First-principles data

[HSE06] Li2SiF6 in P42/mnm: computed band gap = 10.8 eV
[r²SCAN] SrAu3Zn2 in Cmcm: quadrupole coupling size (Zn) = 7.91 MHz, highest NQR line (Zn) = 2.36 MHz
[r2SCAN+rVV10 shifted to the HSE06 gap] C7H10O4S2 in Cc: onset of direct absorption at 1 per μm = 4.42 eV, computed onset above band gap = 0.06 eV, onset of direct absorption at 10 per μm = 4.53 eV, direct absorption at 589 nm = 0.00 per μm, efficiency of an ideal solar cell 0.5 μm thick by direct absorption = 0.0 %
[r2SCAN+U+rVV10] CuCoF6 in C2/m: elastic constant (C44) = 16.0 GPa, elastic constant (C55) = 122 GPa, elastic constant (C66) = 15.5 GPa, elastic constant (C15) = -49.9 GPa, elastic constant (C25) = 7.1 GPa, elastic constant (C35) = -10.6 GPa
[r2SCAN+rVV10 with HSE06 band edges] AuSn4 (010) [Ccce] on top of MgH2 (100) [P42/mnm] (remark: this method failed a lab check: a barrier's change between two metals on one substrate): electron barrier = 1.50 eV, hole barrier = 3.38 eV
[HSE06] YAuSe2 in Ama2: computed band gap = 1.6 eV
[r²SCAN] Sc3Ni2Au in P4/mmm: elastic constant (C11) = 173 GPa, elastic constant (C12) = 82.3 GPa, elastic constant (C13) = 90.8 GPa, elastic constant (C33) = 172 GPa, elastic constant (C44) = 43.6 GPa, elastic constant (C66) = 45.4 GPa
[HSE06] Sr2VO4 in P21/c: computed band gap = 2.8 eV; vs lab value: Sr2VO4 (I4/mmm): band gap = 0.2 eV (film, optical conductivity)